monoclinic BaCuSbSe3 [P21/m] by HSE => E_form -0.94 eV per atom
α-LiBi by r²SCAN => stiffness matrix element C13 19.60 GPa, stiffness matrix element C33 50.77 GPa, stiffness matrix element C44 6.53 GPa, ν_VRH 0.336, longitudinal wave velocity of the polycrystalline aggregate 2.757 km s⁻¹, polycrystalline shear wave velocity 1.370 km s⁻¹
cubic Fe3Ge [Pm-3m], transition: Curie by PBE force theorem, mean field => mean-field Curie temperature from the magnetic force theorem 1320 K
B2 cesium chloride by GGA-PBE => relative permittivity εr (electronic contribution, averaged over directions) 2.746, directionally averaged long-wavelength refractive index 1.657, birefringence Δn (ne − no) 0.000; vs observed: electronic permittivity = 2.63 (290 K), refractive index = 1.712 (at 300 nm)
hexagonal KNaCa2(BO3)2 [P-6] by r²SCAN => magnetic moment per atom 0.00 μB per atom
orthorhombic KCaP [Pnma] by HSE => calculated band gap 2.70 eV
rhombohedral ordered AlP0.5As0.5 [R-3m] by GFN1-xTB (tight binding) (remark: without LO-TO splitting) => maximum zone-center phonon frequency (no LO-TO splitting) 273 cm⁻¹
cubic sodium selenoantimonate, +1% biaxial strain in the (001) plane by GGA-PBE => calculated band gap 1.07 eV
tetragonal Pa9Sc [P4/nmm], (001) slab by r²SCAN => surface energy 1.22 J m⁻²
trigonal CaZn2P2 [P-3m1], -3% uniaxial strain along [0001], other dimensions held by PET-OMat-S (machine-learned potential) => strain energy 6.774 meV per atom, applied uniaxial stress (σ > 0 for tension) -3.728 GPa
AlB2-type BaGa2 by GGA-PBEsol => logarithmically averaged phonon energy ħω_log 9.1 meV, defect-free London length λL 92 nm, ξ0 (clean limit) 118 nm, relative width of the superconducting gap distribution on the Fermi surface 43 %, λ⟨ω²⟩ 97 meV²
cubic (3C) GaN film 10 microns thick with a dopant density of 1 x 10^16 cm^-3 by VASP (mBJ) => electron drift velocity at breakdown 0.938 10⁷ cm/s, hole impact-ionization threshold Eth 4.04 eV
zinc-blende beryllium selenide [F-43m] by GFN1-xTB (tight binding) => maximum phonon frequency at Γ (simulation cell) 619.2 cm⁻¹
Mo2SbP [P-6m2] by LDA => mean atomic volume 16.3 Å^3/atom
monoclinic GaAl2 [C2/c], at 8 GPa by PET-OMAD-S (machine-learned potential) => mean atomic volume 15.1 Å^3/atom
tetragonal Y2Hf2O5Se2 [I4/mmm] by r²SCAN (remark: no self-trapped carrier was found) => EST(h⁺) 0.00 eV
orthorhombic calcium thiosilicate [Ama2] by r²SCAN => magnetic moment per atom 0.00 μB per atom
Sc3AgO [Pm-3m], (211) surface by r²SCAN => surface energy 1.59 J m⁻²
tetragonal AgI [P4/nmm] by HSE06+D3 => mean atomic volume 29.3 Å^3/atom; vs observed: AgI (P6mm): volume = 34.45 Å³/atom (diffraction)
orthorhombic Rb2SnO2 [P212121] by r²SCAN => ρ_calc 4.38 g/cm³, energy relative to the most stable decomposition products -14 meV per atom, cohesive energy per atom 3.60 eV per atom
B1 rubidium bromide, at 3 GPa by GGA-PBE (remark: without LO-TO splitting) => maximum zone-center phonon frequency (no LO-TO splitting) 111 cm⁻¹; vs observed: RbBr (Fm-3m): highest zone-centre phonon = 88 cm⁻¹ (film, far-infrared transmission)
tetragonal BaPtSn3 [I4mm] by r²SCAN => ρ_calc 8.42 g/cm³, energy relative to the most stable decomposition products -64 meV per atom, cohesive energy per atom 4.23 eV per atom, Fermi-level density of states 0.34 per eV per atom
Li4SbS2Br3 [C2/m] by HSE => calculated lowest direct bandgap 2.58 eV
Li4WO5 [I4] by r²SCAN+U, harmonic => softest zone-centre optic mode frequency (r²SCAN+U, negative when imaginary) 174 cm⁻¹, ω_max(Γ) (r2SCAN+U, no LO-TO splitting) 801 cm⁻¹, lowest phonon frequency at cell-doubling wave vectors (r2SCAN+U, negative if imaginary) 67 cm⁻¹, largest imaginary phonon frequency (r2SCAN+U, reported as negative, 0 if none) 0 cm⁻¹, upper limit of the r²SCAN+U phonon spectrum 896 cm⁻¹, average phonon frequency (r2SCAN+U) 393 cm⁻¹